compound & space group & case & method & remark & heat of formation [eV atom⁻¹] & experiment \\
\hline
MoVTe$_{4}$ & Cm & 2D sheet, 1 monolayer & rVV10 & - & -0.1 & - \\
Cd$_{3}$Be$_{2}$Se$_{5}$ & Imm2 & - & SG4 & - & -0.6 & - \\
Ca$_{2}$CrNbO$_{6}$ & P2$_{1}$/c & - & DFT-r2SCAN & - & -3.1 & - \\
NaBiMgBr$_{6}$ & P$\bar{3}$1c & - & r2SCAN+rVV10 & - & -1.3 & - \\
W$_{5}$Cu$_{2}$Al$_{13}$ & I4/m & - & DFT-r2SCAN & - & -0.2 & - \\
La$_{6}$Co$_{2}$C & C2/m & - & r2SCAN+rVV10 & - & 0.0 & - \\
Zn$_{5}$Se$_{3}$Te$_{2}$ & R3m & - & DFT-HSE06 & - & -0.7 & - \\
Ba$_{2}$PdSn$_{6}$ & P$\bar{3}$m1 & - & r2SCAN-L & doubtful: it includes the strain energy of another functional's geometry & -0.5 & - \\
Ba$_{3}$SrMg$_{2}$As$_{4}$ & Cm & - & DFT-PBEsol & - & -1.1 & - \\
Nb$_{6}$RhPd & P4/mmm & - & DFT-r2SCAN & - & -0.1 & - \\
CeFeF$_{6}$ & Fm$\bar{3}$m & - & r2SCAN+U & - & -3.5 & - \\
Bi$_{3}$GaTe$_{6}$ & C2/m & - & r2SCAN+rVV10 & - & -0.3 & - \\
Cd0.875Pd0.125Se & P63mc & random alloy & r2SCAN+rVV10 & The cell didn't keep the structure that is given, since its atoms moved up to 1.1 Å from their sites and it was strained by 9%, so its values are those of a distorted form & -0.6 & - \\
ZnSnF$_{6}$ & P312 & - & DFT-HSE06 & doubtful: it includes the strain energy of another functional's geometry & -2.5 & - \\
PdIn$_{2}$ & Fm$\bar{3}$m & - & r2SCAN+SOC & - & -0.5 & - \\
Yb$_{2}$Zr$_{2}$O$_{5}$Se$_{2}$ & I4/mmm & - & DFT-r2SCAN & - & -3.1 & - \\
RbSb$_{5}$S$_{8}$ & Cm & - & r2SCAN+rVV10 & - & -0.4 & - \\
RbGd2H2S2 & P63/mmc & - & DFT-r2SCAN & - & -1.5 & - \\
Cs$_{4}$Bi$_{2}$MnCl$_{12}$ & R$\bar{3}$m & - & r2SCAN+U+rVV10 & - & -1.8 & - \\
F$_{6}$NaRh & R$\bar{3}$ & - & DFT-PBEsol & - & -1.8 & - \\
CaAgZnSi2 & I-4m2 & - & MACE-MPA-0 (machine-learned potential) & - & -0.3 & - \\
scheelite SrWO$_{4}$ & I4$_{1}$/a & - & DFT-r2SCAN & - & -2.9 & formation enthalpy -1639 kJ/mol (298 K, Barin's thermochemical tables) \\
NbMoC$_{2}$ & P$\bar{6}$2m & - & DFT-HSE06 & - & -0.2 & - \\
Ta2W2MoS10 & Cm & - & optB88-vdW & doubtful: it includes the strain energy of another functional's geometry & -1.2 & - \\